DFT-r2SCAN predicts that YPt$_{4}$Au (space group F-43m) has a G-modulus of 77.7 GPa, a modulus of elasticity of 205 GPa, a Poisson's ratio of 0.32, a ρ$_{calc}$ of 16.7 g/cm3, a bulk modulus B of 193 GPa and a universal anisotropy index (5G_V/G$_{R}$ + K$_{V}$/K$_{R}$ − 6) of 0.18.
DFT-r2SCAN gives Ca$_{8}$PtAu$_{2}$ (space group C2/m) a Fermi-level density of states of 0.64 per eV per atom.
r2SCAN+rVV10 gives Sr$_{4}$Ag$_{3}$Bi$_{8}$ (space group P-4m2) a wavelength at the reflectance minimum of 460 nm and a R$_{min}$ at the reflectivity dip of 21 %.
DFT-r2SCAN gives the (101) surface of GaAl2V3O12 (space group I-4) (remark: may be polar) a surface energy of 0.94 J m-2.
DFT-r2SCAN gives Zr$_{2}$MnPd (space group P4/mmm) a magnetic Curie temperature of 1110 K, a MFA critical temperature T$_{c}$ of 1550 K and a T$_{CW}$ of 1550 K.
DFT-r2SCAN predicts that CaLa$_{4}$Y$_{3}$S$_{8}$ (space group R-3m) has a volume per atom of 23.4 Å^3/atom.
DFT-r2SCAN gives Ca$_{3}$Ni$_{4}$B$_{4}$N$_{3}$ (space group I4/mmm) a Ca 3d projected DOS at the Fermi level (states/eV per Ca atom) of 0.22, a Ni 3d projected DOS at the Fermi level (states/eV per Ni atom) of 0.46, a B 2p projected DOS at the Fermi level (states/eV per B atom) of 0.22 and a N 2p projected DOS at the Fermi level (states/eV per N atom) of 0.13.
r2SCAN + SOC predicts that indium monoselenide (InSe) (space group C2/m) has an energy separation of the spin-split valence bands of 0.00 meV, an α (VB spin splitting) of 0.00 eV Å, a conduction-band spin splitting Δ$_{c}$ of 0.00 meV and a k-linear conduction-band spin-splitting coefficient of 0.00 eV Å.
r2SCAN+U gives Co$_{2}$Pt$_{2}$O$_{7}$ (space group Fd-3m) a 3d orbital population per Co atom (occupied states) of 7.1, an occupied Co 3d band center relative to the Fermi level of -3.03 eV, a 5d orbital population per Pt atom (occupied states) of 7.4, an occupied Pt 5d band center relative to the Fermi level of -4.06 eV, a 2p orbital population per O atom (occupied states) of 4.9 and an occupied O 2p band center relative to the Fermi level of -3.65 eV.
DFT-r2SCAN predicts that BaPt2Ge (space group Pmmn) has a real part of the dielectric function at 633 nm of -3.0 and an ε″(633 nm) of 15.
an estimate of Ce³⁺'s light (PBEsol ΔSCF and a learned potential's force constants) gives vaterite-type yttrium borate (space group C2/c) an estimated Stokes shift for trivalent cerium of 0.10 eV and an estimated FWHM of each of the two Ce³⁺ emission bands at 300 K of 133 meV.
r2SCAN+U predicts that FeAu$_{3}$O$_{6}$ (space group C2/m) (T = 300 K) has a lattice thermal conductivity along the a axis of 18 W/m-K, a κ$_{L}$,b of 20 W/m-K and a lattice thermal conductivity along the c axis of 14 W/m-K.
r2SCAN+rVV10 gives gallium selenide (GaSe) (space group C2/m) (T = 600 K) a κ$_{ph}$ of 3.7 W/m-K, a lattice thermal conductivity κ$_{pure}$ of isotopically pure material of 3.7 W/m-K, a κ$_{ph}$ with boundary scattering for 100 nm grains of 2.5 W/m-K, a phonon thermal diffusivity D$_{ph}$ of 2.2 mm²/s, a volumetric specific heat at constant volume of 1.65 MJ/(m³ K) and a heat-capacity-weighted mean anharmonic linewidth relative to frequency (%) of 1.8.
r2SCAN+rVV10 with HSE06 band edges gives a missing selenium atom in Mg$_{3}$TeSe$_{2}$ (space group Cc) (lattice site 4a (0.39 0.25 0.63), growth environment most favourable for its incorporation) (remark: further charges may be stable) a defect formation energy E^f for a mid-gap Fermi level of 1.66 eV.
r2SCAN+U predicts that NaTi2O4 (space group Pnma) has an ε$_{2}$^inter(3 eV) of 0.35 and an ε$_{2}$^inter(5 eV) of 6.7.
DFT-r2SCAN predicts that Ti3NiAl3Si2 (space group P-62m) has a Fermi-level density of states of 0.67 per eV per atom.